{"formula": "K₂Ga₂As₂O₇", "sg": "No. 164", "xc": "DFT-r2SCAN", "formation energy [eV/atom]": -1.8}
{"formula": "Sr3PN", "sg": "Cm", "xc": "DFT-HSE06", "formation energy [eV/atom]": -0.7}
{"formula": "Y3AuZn2", "sg": "P4/mmm", "case": "(110) surface, 7.5 Å film", "xc": "DFT-PBEsol", "surface energy [J/m2]": 1.2}
{"formula": "CaSn₂", "sg": "No. 166", "xc": "DFT-r2SCAN", "states at Fermi level with spin-orbit coupling [per eV per atom]": 0.17}
{"formula": "Fe4GaGe3", "sg": "R3", "xc": "DFT-r2SCAN", "plasma frequency [eV]": 2.64, "rms Fermi velocity [×10⁵ m/s]": 2.82, "resistivity times mean free path [×10⁻¹⁶ Ω m²]": 23.8, "lowest plasma frequency [eV]": 2.32, "highest plasma frequency [eV]": 2.79, "resistivity times mean free path along best axis [×10⁻¹⁶ Ω m²]": 21.7}
{"formula": "aluminium orthophosphate", "sg": "No. 4", "experimental value": "AlPO4 (P3221): electronic permittivity 2.32 (in the basal plane, optical value quoted from Weber's handbook)", "xc": "DFT-r2SCAN", "strongest Raman line [cm-1]": 260, "strongest Raman line percent of area": 28, "strongest Raman line efficiency [×10⁻⁹ per cm per sr]": 16, "total Raman efficiency [×10⁻⁹ per cm per sr]": 57, "mean electronic permittivity": 2.10}
{"formula": "amorphous Si0.7Hf0.3O1.71N0.19 on GaN", "xc": "r2SCAN with hybrid band edges", "remark": "a learned potential made the glass; this method failed a lab check: barrier for electrons", "electron barrier [eV]": 3.323}
{"formula": "Na₂Cd₃(P₂O₇)₂", "sg": "No. 2", "xc": "DFT-r2SCAN", "strongest infrared line [cm-1]": 1065, "strongest infrared line's intensity [km/mol]": 1907, "total infrared intensity [km/mol]": 13795, "highest polar longitudinal frequency [cm-1]": 1243}
{"formula": "SrPdCu₄", "sg": "No. 187", "case": "-1.5% (0001) biaxial strain", "xc": "DFT-PBEsol", "volume [Å³/atom]": 15}
{"formula": "BaAuGaGe₂", "sg": "No. 119", "xc": "DFT-r2SCAN", "volume [Å³/atom]": 23}
{"formula": "Sr₃CaZn₂", "case": "film, in (110) orientation,, with a thickness of about 8 Å", "xc": "DFT-PBEsol", "work function [eV]": 2.8}
{"formula": "Y₃(BO₃)S₃", "sg": "No. 2", "xc": "DFT-r2SCAN", "remark": "without LO-TO splitting", "highest zone-center phonon frequency [cm-1]": 1310}